DFT results

HgP2 (space group P-3m1, #164) by r²SCAN+rVV10 -> calculated smallest valence-to-conduction band separation at the same k-point 0.47 eV
Na3WO3N (space group Pmn21) by r²SCAN -> ΔE_f -1.79 eV/atom; vs experiment: formation enthalpy = -1.76 eV/atom (high-temperature calorimetry)